Simulation summary

Compound  Symmetry  Case  lab value  Theory  Remark  Result
Mg₁₅Al  P6̄m2  -  -  r2SCAN meta-GGA  -  bulk modulus K 42 GPa
Ta₃Nb₂Ir  Cmmm  -  -  r2SCAN meta-GGA  -  tantalum 5d density of states at the Fermi energy per eV per tantalum atom 0.38; niobium 4d density of states at the Fermi energy per eV per niobium atom 0.46; iridium 5d density of states at the Fermi energy per eV per iridium atom 0.24
C₁₀H₈N₆  P2₁/c  -  -  r2SCAN meta-GGA  -  r2SCAN Eg w/o SOC 3.12 eV
TlK4CuO2S  P4/mmm  -  -  PBEsol+U  -  theoretical electronic band gap 1.76 eV
Sr2TiRuO6  P4/mmm  -  -  r2SCAN meta-GGA  -  ε1 at 633 nm 7.8; imaginary part of the dielectric function at 633 nm 0.66
NbPd₄Ge  C2/c  -  -  r2SCAN meta-GGA  -  ε1 at 633 nm 5.3; imaginary part of the dielectric function at 633 nm 26
diopside (CaMgSi2O6)  C2/c  Pr on Ca's site  -  HSE06 hybrid DFT  4f levels left out  ε(-3/-2) − Ev 6.94 eV; Ec − ε(-3/-2) 0.07 eV
Ba₅HfN₄F₂  Amm2  -  -  r2SCAN meta-GGA  -  F 2p PDOS per atom integrated over occupied states 5.7; normalized first moment of the occupied F 2p projected density of states about the VBM -6.07 eV
TiV3Pt8  Amm2  (100) surface  -  r2SCAN meta-GGA  -  γ_surf 1.83 J/m²
MgCdO₂  P4/nmm  -  -  SOGGA  -  E_f -1.80 eV atom⁻¹
Zr4Ti2Ga3N3  C2/c  -  -  r2SCAN meta-GGA  -  zirconium 4d density of states at the Fermi energy per eV per zirconium atom 0.52; titanium 3d density of states at the Fermi energy per eV per titanium atom 0.75; gallium 4s density of states at the Fermi energy per eV per gallium atom 0.014; gallium 4p density of states at the Fermi energy per eV per gallium atom 0.19; nitrogen 2p density of states at the Fermi energy per eV per nitrogen atom 0.046
ScGeTaO6  P42nm  neutral Ta vacancy, Ta-rich  -  r2SCAN meta-GGA  -  E_f (unrelaxed) 19.11 eV; net magnetic moment change Δμ 1 μ_B
Sr₃CoC₃P₂N  Pm  -  -  HSE06 hybrid DFT  -  E_f -0.28 eV atom⁻¹
C49 titanium disilicide  -  -  TiSi2 (Fddd): plasma energy 4.2 eV (Drude fit to optical constants)  r2SCAN meta-GGA  -  free-carrier plasma energy without interband screening 3.34 eV; lowest of the three principal unscreened plasma energies 2.29 eV; first (lowest) plasmon energy 19.33 eV; total solar absorptance of an opaque surface 47 %; visible light transmittance of a 10 nm film 19 %; width of the photon-energy range with hyperbolic dispersion 0.00 eV
Cd₂SeS  P4̄m2  -  Cd2SeS (alloy, P63mc): refractive index 2.35 (film, transmission)  r2SCAN meta-GGA  -  ordinary refractive index 2.452; refractive index nc (E ∥ c) 2.447
ScF₃ (scandium(III) fluoride)  Pm3̄m  -  -  r2SCAN meta-GGA  -  Pugh's ratio B/G 2.25; longitudinal wave velocity 7.80 km/s; transverse sound velocity 4.12 km/s; mean sound speed 4.60 km/s; Debye temperature TD 540 K; minimum phonon thermal conductivity 1.4 W m⁻¹ K⁻¹
Sc₂Hf₄AsP  Amm2  superlattice with 1/1 periodicity  -  MS0  doubtful: it includes the strain energy of another functional's geometry  E_f -0.70 eV atom⁻¹
K₃Sr₂US₆  C2/m  -  -  r2SCAN+rVV10  -  energy above the convex hull 0.0 meV/atom; atomisation energy per atom 4.54 eV atom⁻¹; density 3.61 g/cm3; E_form (SOC) -1.957 eV atom⁻¹
Fe₂GaSi  P4/mmm  -  -  r2SCAN meta-GGA  -  modulus of rigidity 124 GPa; modulus of elasticity 316 GPa; Poisson's ratio 0.28; density 8.00 g/cm3; modulus of hydrostatic compression 235 GPa; elastic anisotropy index Aᵁ 0.23
Ag₂MnSiSe₄  Pmn2₁  -  -  r2SCAN+rVV10  -  frequency of the highest phonon mode 436 cm-1; highest zone-center longitudinal optical phonon frequency 434 cm-1; first moment of the normalized phonon density of states 157 cm-1; Debye temperature from the mean phonon frequency 301 K; maximum phonon gap 144 cm-1; phonon zero-point energy EZP 29.2 meV/atom
L12 ScPd3  Pm-3m  -  -  r2SCAN meta-GGA  without LO-TO splitting  maximum zone-center phonon frequency (no LO-TO splitting) 204 cm-1
γ′-Ni3Al  Pm-3m  -  saturation moment per atom 0.0563 μB (magnetization measurement)  optB86b-vdW  -  net spin moment 0.18 μ_B/atom
ZnAl₅  P4/mmm  -  -  r2SCAN meta-GGA  -  bulk modulus K 92 GPa
hexagonal-diamond germanium  -  biaxially strained by +3% in the (112̄0) plane  unstrained Ge (Fd-3m): volume 22.63 Å³/atom (298 K, diffraction)  r2SCAN meta-GGA  -  V/N 24.0 Å³/atom
BaHgSe2  Pmc21  -  -  DFT (PBEsol)  -  E_f -1.17 eV atom⁻¹
BeAg₂I₄  I4̄2m  -  -  DFT-LDA  doubtful: it includes the strain energy of another functional's geometry  E_f -0.59 eV atom⁻¹
amorphous Al62Zr38 oxide  -  -  -  r2SCAN+rVV10  a learned potential made the glass  density 4.239 g/cm3; modulus of elasticity 146.182 GPa; mean cationic coordination number ⟨CN⟩ 5.351; bond length averaged over all bonds 1.956 Å; ΔE_form -3.400 eV atom⁻¹
YCo₂Si  Cmcm  -  -  r2SCAN meta-GGA  -  elastic tensor component C11 228 GPa; elastic tensor component C12 88.4 GPa; elastic tensor component C13 80.2 GPa; elastic tensor component C22 200 GPa; elastic tensor component C23 97.2 GPa; elastic tensor component C33 242 GPa
K4CdCl6  R-3c  -  -  r2SCAN+rVV10  -  rms vibrational amplitude of potassium in the c direction at 298 K 0.151 Å; u_rms,⊥c(K, 298 K) 0.163 Å; rms vibrational amplitude of cadmium in the c direction at 298 K 0.117 Å; u_rms,⊥c(Cd, 298 K) 0.124 Å; rms vibrational amplitude of chlorine in the c direction at 298 K 0.141 Å; u_rms,⊥c(Cl, 298 K) 0.148 Å
Li₈P₂S  Immm  -  -  r2SCAN meta-GGA  -  Vzz(P) -1.44 ×10²¹ V/m²; P-site field-gradient asymmetry parameter 0.36; Vzz(S) 2.29 ×10²¹ V/m²; S-site field-gradient asymmetry parameter 0.75; absolute value of the nuclear quadrupole coupling constant of sulfur 3.83 MHz; highest S NQR frequency 2.09 MHz
amorphous Sb40Se47S13  -  -  -  r2SCAN+rVV10  a learned potential made the glass; its conductivities tend to be high  Cahill–Pohl κ_min at 300 K 0.27 W m⁻¹ K⁻¹; Cahill minimum lattice thermal conductivity κ_min at high temperature 0.28 W m⁻¹ K⁻¹; longitudinal speed of sound 2.31 km/s; vT 1.24 km/s
SrAuGa  P6̄m2  -  -  r2SCAN meta-GGA  -  Vzz(Sr) -2.28 ×10²¹ V/m²; Sr-site field-gradient asymmetry parameter 0.00; absolute value of the nuclear quadrupole coupling constant of strontium 16.8 MHz; highest Sr NQR frequency 2.80 MHz; Vzz(Ga) 9.28 ×10²¹ V/m²; Ga-site field-gradient asymmetry parameter 0.00